| crystal | space group | case | theory | result | expt. |
|---|---|---|---|---|---|
| monoclinic YCoW2O8 | P2, #3 | - | r2SCAN+U | theoretical band gap 1.5 eV | - |
| tetragonal LaBiS(111) slab | P4/nmm, #129 | - | r²SCAN | adsorption energy of whole CO2 in r2SCAN -0.50 eV | - |
| rhombohedral AgCrSe2 (silver chromium diselenide) | R3m, #160 | - | r²SCAN | largest atomic moment 2.93 μB; magnetisation 0.00 T; lead of parallel spins over the best other order -2 meV per magnetic atom | ordered moment 2.53 μB (for Cr, at 1.5 K, by neutron diffraction, on a powder), saturation moment per atom 0.7 μB (hexagonal delafossite-type, polar R3m, single crystal, in a saturating field, pulsed-field magnetization) |
| monoclinic Na3Cd2PdO6 | C2/m, #12 | - | r²SCAN | site moments (Cd) 0.03 μB; site moments (Pd) 0.15 μB | - |
| monoclinic K2Ag4S3 | C2/m, #12 | Sr substitutional on Ag, lattice site 4i, frac. coords [0.48, 0, 0.87] | DD-RSH-CAM | transition level above valence band (+1/0) 1.26 eV; transition level below conduction band (+1/0) 0.02 eV | - |
| monoclinic As2S3 (diarsenic trisulfide) | C2/m, #12 | - | GW (G₀W₀@r2SCAN) | theoretical band gap 1.4 eV | As2S3 (monoclinic alpha (orpiment), P21/c): band gap 2.7 eV (optical absorption) |
| α-Pt2Si (100)/fcc Cu (100) interface, coincidence cell 3 | - | - | r2SCAN+rVV10 | work of separation 3.03 J/m²; shortest distance across 2.39 Å; contact potential 0.657 eV | - |
| tetragonal MnO2 (manganese(IV) oxide) | P42/m, #84 | - | r2SCAN+U | electron density of states mass 1.9 m_e; effective density of conduction states at 300 K 6.6e+19 per cm³; distance to the next conduction band of its spin 0.09 eV; hole mass 5.1 m_e; hole density of states mass 4.3 m_e; effective density of valence states at 300 K 2.3e+20 per cm³ | - |
| hexagonal TaReSi(10-10) slab | P-62m, #189 | film thickness 5.9 Å | r²SCAN | work function 4.6 eV | - |
| orthorhombic Sc4IrAl3 | Pmmm, #47 | - | r²SCAN | elastic constant (C44) 31.7 GPa; elastic constant (C55) 97.6 GPa; elastic constant (C66) 95.6 GPa | - |
| orthorhombic Zr2NiPt | Amm2, #38 | - | r²SCAN | theoretical band gap 0.0 eV | - |
| orthorhombic Sr8Ag3Au2 | Cmmm, #65 | - | r²SCAN | absorption of a small sphere in water (400 to 700 nm) 56 μm²/μm³; absorption of a small sphere in water (700 to 1350 nm) 6.8 μm²/μm³ | - |